Computed values

compound, symmetry, system, measured, method, remark, highest phonon wavenumber at q = 0 (without LO–TO splitting) [cm⁻¹]
ZnPInS₄, Imma, -, -, PET-MAD-S 1.6+D3(BJ) (machine-learned potential), without LO-TO splitting, 372
La₃FeBi, R3m, ε_biax = +1% in the (0001) plane, -, PBEsol, without LO-TO splitting, 123
Rh₄AgLi, Pmmm, under +1.2% shear between [010] and [001], -, HSE06, without LO-TO splitting, 542
Cu₂MnCr₃Se₈, R3̄m, -, -, r²SCAN, without LO-TO splitting, 286
TiPtSi, Pnma, -, -, r²SCAN, without LO-TO splitting, 449
Y₂ZrRh₃, P3̄m1, -, -, PET-OMat-S (machine-learned potential), without LO-TO splitting, 184
InSe, C2/m, ε_biax = -1.5% in the (100) plane, "unstrained InSe (gamma (layered), R3m): highest zone-centre phonon = 227 cm⁻¹ (Raman)", PET-MAD-S 1.6+D3(BJ) (machine-learned potential), doubtful: it relaxed to a cell whose proportions differ from the given one's by over 8%; without LO-TO splitting, 229
GeC, R3m, with the lattice vectors of SiC, -, PBEsol, without LO-TO splitting, 906
TiBi₂, Fddd, -, -, PET-OMat-S (machine-learned potential), without LO-TO splitting, 224
Nb₅Mo₃, P4/mmm, ε_biax = +1% in the (100) plane, -, PBEsol, without LO-TO splitting, 250
PbSc₂S₄, Pnma, -, -, r²SCAN, without LO-TO splitting, 367
ZnGaAlS2O2, C2, "+2% biaxial strain in the (001) plane, other dimensions held", -, r²SCAN, without LO-TO splitting, 683
wurtzite-stannite MgCu₂SiSe₄, -, +1.2% uniaxial strain parallel to [010], -, PBEsol, without LO-TO splitting, 406
MgBiS₂I, C2/m, -, -, HSE06, without LO-TO splitting, 320
AgSnF₆, P1̄, ε_biax = -1.5% in the (001) plane, -, PBEsol, without LO-TO splitting, 581
Kr, P63/mmc, at 2 GPa, -, PET-OMat-S+D3(BJ) (machine-learned potential), without LO-TO splitting, 79